DFT results

compound  space group  case  functional  atomic volume [Å³ per atom]  experimental value
orthorhombic InPt3  Cmmm, #65  -  PBEsol  16.0  InPt3 (Pm-3m): volume = 15.86 Å³/atom (diffraction)
V6RuPd  Pm-3  -  MACE-MPA-0 (machine-learned potential)  13.5  -
Hf5Rh6Au  Immm  -  r²SCAN  16.8  -
tetragonal AsBaFHg  P4/nmm, #129  at a pressure of 3 GPa  vdW-DF3-opt2  21.8  -
FePd  R-3m  -  r²SCAN  13.8  -
orthorhombic BrCl2INb  Immm, #71  -  r2SCAN+rVV10  28.7  -
trigonal As8Se3Si6  P31m, #157  -  r2SCAN+D4  24.9  -
Au2Bi2Sb  R-3m  -  r2SCAN+rVV10  25.6  -